Computed values

Calculations on Rh4AlZn3 in Im-3m with PBEsol yield a linear CTE α_avg (300 K) of 9.853 ppm/K, a Grüneisen γ(300 K) of 2.037, a constant-pressure heat capacity (Cp) at 300 K of 191.20 J/(mol K) and an entropy at 298.15 K of 240.40 J/(mol K). With PBEsol, we obtain for cubic C4HfTa3 in Pm-3m a linear CTE α_avg (300 K) of 5.175 ppm/K, a Grüneisen γ(300 K) of 1.841, a constant-pressure heat capacity (Cp) at 300 K of 148.96 J/(mol K) and an entropy at 298.15 K of 158.16 J/(mol K). With PET-OMAD-S (machine-learned potential), we obtain for rock-salt thallous iodide (TlI) a linear CTE α_avg (300 K) of 39.00 ppm/K, a Grüneisen γ(300 K) of 1.938, a constant-pressure heat capacity (Cp) at 300 K of 53.04 J/(mol K) and an entropy at 298.15 K of 129.24 J/(mol K). Measurements on TlI (Cmcm) find a linear thermal expansion coefficient of 45 10⁻⁶/K (300 K), a heat capacity of 52 J/(mol K) (298 K) and a standard entropy of 128 J/(mol K) (298.15 K, evaluated compilation). Measurements on TlI (orthorhombic, Cmcm) find a Grüneisen parameter of 3.27 (macroscopic). Calculations on rock-salt HfN in Fm-3m (at 12 GPa) with PET-OMAD-S (machine-learned potential) yield a linear CTE α_avg (300 K) of 7.323 ppm/K, a Grüneisen γ(300 K) of 2.286, a constant-pressure heat capacity (Cp) at 300 K of 38.40 J/(mol K) and an entropy at 298.15 K of 41.54 J/(mol K). As measured, HfN (Fm-3m) at ambient pressure has a heat capacity of 40.4 J/(mol K) and a standard entropy of 45 J/(mol K) (298 K). As measured, HfN (fcc, Fm-3m) at ambient pressure has a linear thermal expansion coefficient of 6.9 10⁻⁶/K. With PBEsol, we obtain for tetragonal ordered Cd0.5Hg0.5Se in P-4m2 a minimum optical phonon frequency ω_min at the Γ point (imaginary modes negative) of 25.73 cm^-1, a linear CTE α_avg (300 K) of 2.859 ppm/K, a Grüneisen γ(300 K) of 0.317, a constant-pressure heat capacity (Cp) at 300 K of 48.38 J/(mol K) and an entropy at 298.15 K of 93.22 J/(mol K). With PBEsol, we obtain for defect chalcopyrite CdGa2Te4 in I-4 a linear CTE α_avg (300 K) of 8.465 ppm/K, a Grüneisen γ(300 K) of 0.606, a constant-pressure heat capacity (Cp) at 300 K of 169.61 J/(mol K) and an entropy at 298.15 K of 307.93 J/(mol K). Calculations on scheelite SrWO4 in I41/a with PET-OMAD-S (machine-learned potential) yield a minimum optical phonon frequency ω_min at the Γ point (imaginary modes negative) of 64.88 cm^-1, a linear CTE α_avg (300 K) of 11.64 ppm/K, a Grüneisen γ(300 K) of 1.083, a constant-pressure heat capacity (Cp) at 300 K of 117.06 J/(mol K) and an entropy at 298.15 K of 144.00 J/(mol K). In the lab, it shows a linear thermal expansion coefficient of 8.61 10⁻⁶/K (in the basal plane, 303.15 to 773.15 K, dilatometry along a), a heat capacity of 125.5 J/(mol K) (298 K) and a standard entropy of 138.07 J/(mol K) (298 K). With r²SCAN, quasi-harmonic to first order, at constant pressure, with the electrons' part, if any, we obtain for tetragonal CNiY in P4_2/mmc a Cp(300 K) from r2SCAN of 61.2 J/(mol K). With PBEsol, quasi-harmonic to first order, at constant pressure, we obtain for tetragonal BScSi in I4_1md a Cp at 300 K (PBEsol) of 57.0 J/(mol K). Calculations on wurtzite cadmium(II) sulfide (CdS) in P6_3mc (at 3 GPa) with PBEsol yield a minimum optical phonon frequency ω_min at the Γ point (imaginary modes negative) of 32.99 cm^-1, a Grüneisen γ(300 K) of -0.008, a constant-pressure heat capacity (Cp) at 300 K of 45.82 J/(mol K) and an entropy at 298.15 K of 72.40 J/(mol K). Experimentally, CdS (P63mc) at ambient pressure has a Grüneisen parameter of 0.49 (298 K). Experimentally, CdS (wurtzite, P63mc) at ambient pressure has a heat capacity of 48.6 J/(mol K) (single crystal, 298 K) and a standard entropy of 71 J/(mol K) (298 K). Calculations on orthorhombic magnesium silver antimonide (MgAgSb) in Cmcm with PET-MAD, harmonic (on a structure that the potential relaxed and DFT didn't) yield an upper-to-lower edge frequency ratio of the lowest phonon band gap (machine-learning potential, 1 if no gap) of 1.04, an EZP (ML potential) of 21.4 meV/atom, a MLIP vibrational entropy S_vib at 298 K of 129.9 J/(mol K) and a harmonic vibrational heat capacity at T = 298 K using a machine-learning force field (MLFF) of 72.6 J/(mol K). With PBEsol, we obtain for B2 CoGa in Pm-3m a linear CTE α_avg (300 K) of 11.74 ppm/K, a Grüneisen γ(300 K) of 2.089, a constant-pressure heat capacity (Cp) at 300 K of 48.06 J/(mol K) and an entropy at 298.15 K of 58.18 J/(mol K). With PBEsol, harmonic, at constant volume, we obtain for hexagonal scandium monoantimonide (ScSb) in P6_3/mmc (element: Sc) a harmonic lattice specific heat at 298 K computed with the PBEsol functional of 47.4 J/(mol K). Calculations on tetragonal Cu2GeS4Sr in I-42m (element: Cu) with r²SCAN, harmonic yield a band-edge frequency ratio f_upper/f_lower of the first phononic bandgap calculated with r2SCAN (1 if no gap exists) of 1.37, a r2SCAN zero-point vibrational energy of 34.1 meV/atom, a harmonic vibrational entropy at 298 K from r2SCAN of 275.2 J/(mol K), a mean vibration frequency of copper atoms with the r²SCAN meta-GGA of 89 cm^-1, a ⟨F⟩_Cu (r²SCAN) of 36 N/m and an RMS displacement of Cu along one axis at 0 K (r2SCAN) of 0.0591 Å. With PBEsol, we obtain for calcia (CaO) a linear CTE α_avg (300 K) of 11.82 ppm/K, a Grüneisen γ(300 K) of 1.599, a constant-pressure heat capacity (Cp) at 300 K of 42.88 J/(mol K) and an entropy at 298.15 K of 40.22 J/(mol K). In the lab, it shows a linear thermal expansion coefficient of 13.6 10⁻⁶/K (NaCl type, mean coefficient on heating, labelled alpha-1000), a Grüneisen parameter of 1.35 (300 K), a heat capacity of 42.8 J/(mol K) (lime, 298 K) and a standard entropy of 40 J/(mol K) (cubic). Calculations on Sc2SeS2 in C2/m (temperature: 300) with self-consistent phonons (a learned potential corrected by r²SCAN, on DFT's structure as the potential relaxed it when warm) yield a S_vib (300 K, SCPH, r2SCAN-corrected MLIP) of 141.0 J/(mol K) and a SCPH stabilisation temperature with a machine-learned force field corrected to the r2SCAN level of 0.0 K. With PBEsol, we obtain for cubic ordered YCd0.75Hg0.25 in Im-3m a linear CTE α_avg (300 K) of 12.93 ppm/K, a Grüneisen γ(300 K) of 1.543, a constant-pressure heat capacity (Cp) at 300 K of 51.18 J/(mol K) and an entropy at 298.15 K of 93.64 J/(mol K). With PET-OMAD-S (machine-learned potential), we obtain for rhombohedral GeMg2O6Si in R3 a linear CTE α_avg (300 K) of 7.124 ppm/K, an in-plane (⊥ c) coefficient of linear thermal expansion at 300 K of 6.977 ppm/K, a c-axis coefficient of thermal expansion (CTE) at 300 K of 7.419 ppm/K, a Grüneisen γ(300 K) of 1.274, a constant-pressure heat capacity (Cp) at 300 K of 172.0 J/(mol K) and an entropy at 298.15 K of 127.6 J/(mol K). With r²SCAN, harmonic, we obtain for LaPtSb in F-43m (element: Pt) a band-edge frequency ratio f_upper/f_lower of the first phononic bandgap calculated with r2SCAN (1 if no gap exists) of 1.08, a r2SCAN zero-point vibrational energy of 18.5 meV/atom, a harmonic vibrational entropy at 298 K from r2SCAN of 139.8 J/(mol K), a mean vibration frequency of platinum atoms with the r²SCAN meta-GGA of 59 cm^-1, a ⟨F⟩_Pt (r²SCAN) of 48 N/m and an RMS displacement of Pt along one axis at 0 K (r2SCAN) of 0.0419 Å. Calculations on Zn2InGaO5 in P63/mmc with self-consistent phonons (a learned potential corrected by r²SCAN, on DFT's structure as the potential relaxed it when warm) yield a SCPH stabilisation temperature with a machine-learned force field corrected to the r2SCAN level of 0.0 K, a lowest static phonon frequency among unit-cell-doubling modes at 300 K from SCPH using an r²SCAN-corrected interatomic potential of 97 cm^-1, a static frequency of the lowest Γ-point optical phonon at 300 K from SCPH with an r2SCAN-corrected potential of 38 cm^-1, a lowest static phonon frequency in the supercell at 300 K (SCPH, r2SCAN-corrected potential) of 38 cm^-1, a S_vib (300 K, SCPH, r2SCAN-corrected MLIP) of 180.0 J/(mol K) and a vibrational contribution to the free energy at 300 K by SCPH with an interatomic potential corrected to the r2SCAN level of 35.1 meV/atom. Calculations on tetragonal OSiZr in P4/nmm with PET-OMAD-S (machine-learned potential) yield a minimum optical phonon frequency ω_min at the Γ point (imaginary modes negative) of 148.4 cm^-1, a linear CTE α_avg (300 K) of 10.90 ppm/K, an in-plane (⊥ c) coefficient of linear thermal expansion at 300 K of 10.91 ppm/K, a c-axis coefficient of thermal expansion (CTE) at 300 K of 10.88 ppm/K, a Grüneisen γ(300 K) of 2.155 and a constant-pressure heat capacity (Cp) at 300 K of 64.02 J/(mol K). With PET-OMAD-S (machine-learned potential), we obtain for trigonal Al2GaP3 in P3m1 an entropy at 298.15 K of 141.18 J/(mol K). With PBEsol, quasi-harmonic to first order, at constant pressure, we obtain for cubic NiPtSc2 in Fm-3m a Cp at 300 K (PBEsol) of 99.2 J/(mol K). Calculations on L12-ordered CuPt3 with PET-OMAD-S (machine-learned potential) yield a linear CTE α_avg (300 K) of 9.193 ppm/K, a Grüneisen γ(300 K) of 2.310, a constant-pressure heat capacity (Cp) at 300 K of 97.88 J/(mol K) and an entropy at 298.15 K of 151.08 J/(mol K). Calculations on B2 NiAl in Pm-3m (at 2.5 GPa) with PBEsol yield a linear CTE α_avg (300 K) of 10.96 ppm/K, a Grüneisen γ(300 K) of 1.891, a constant-pressure heat capacity (Cp) at 300 K of 45.56 J/(mol K) and an entropy at 298.15 K of 50.26 J/(mol K). When NiAl (B2 (CsCl type), Pm-3m) at ambient pressure is measured, the linear thermal expansion coefficient is 15.1 10⁻⁶/K. When NiAl (Pm-3m) at ambient pressure is measured, the heat capacity is 45.9 J/(mol K) (300 K). When NiAl (cubic, Pm-3m) at ambient pressure is measured, the standard entropy is 54.1 J/(mol K) (298 K). Calculations on orthorhombic MnNi3O4 in Cmmm with a learned potential, quasi-harmonic to first order, at constant pressure, on a structure that the potential relaxed and DFT didn't yield a heat capacity at constant pressure at 300 K by a learned potential of 166.4 J/(mol K). Calculations on orthorhombic BeClF in P2_12_12_1 with r²SCAN, harmonic yield a band-edge frequency ratio f_upper/f_lower of the first phononic bandgap calculated with r2SCAN (1 if no gap exists) of 1.07, a r2SCAN zero-point vibrational energy of 69.7 meV/atom, a harmonic vibrational entropy at 298 K from r2SCAN of 64.5 J/(mol K) and a constant-volume heat capacity at 298 K (r2SCAN, harmonic approximation) of 55.5 J/(mol K). With r²SCAN+U, harmonic, we obtain for Li4WO5 in Cc a r2SCAN+U top-to-bottom frequency ratio of the first phonon gap (1 if gapless) of 1.01, a vibrational zero-point energy at the r2SCAN+U level of 73.6 meV/atom and a lattice vibrational entropy at 298 K from r²SCAN+U harmonic phonons of 160 J/(mol K). With LDA, we obtain for cubic AlCu2Li in Fm-3m a minimum optical phonon frequency ω_min at the Γ point (imaginary modes negative) of 136.9 cm^-1, a linear CTE α_avg (300 K) of 16.85 ppm/K, a Grüneisen γ(300 K) of 1.763, a constant-pressure heat capacity (Cp) at 300 K of 90.12 J/(mol K) and an entropy at 298.15 K of 109.84 J/(mol K). Calculations on cubic Li5Lu3Pd8 in Pm-3m with a learned potential, quasi-harmonic to first order, at constant pressure, on a structure that the potential relaxed and DFT didn't yield a heat capacity at constant pressure at 300 K by a learned potential of 374 J/(mol K). Calculations on Zr2TaC3 in I4/mmm with PBEsol yield a minimum optical phonon frequency ω_min at the Γ point (imaginary modes negative) of 163.0 cm^-1, a linear CTE α_avg (300 K) of 5.474 ppm/K, a Grüneisen γ(300 K) of 1.716, a constant-pressure heat capacity (Cp) at 300 K of 113.22 J/(mol K) and an entropy at 298.15 K of 108.96 J/(mol K). With self-consistent phonons (a learned potential corrected by r²SCAN, on DFT's structure as the potential relaxed it when warm), we obtain for tetragonal CaFPZn in P4/nmm (temperature: 300) a vibrational contribution to the free energy at 300 K by SCPH with an interatomic potential corrected to the r2SCAN level of -2.0 meV/atom, a S_vib (300 K, SCPH, r2SCAN-corrected MLIP) of 112.0 J/(mol K) and a SCPH stabilisation temperature with a machine-learned force field corrected to the r2SCAN level of 0.0 K.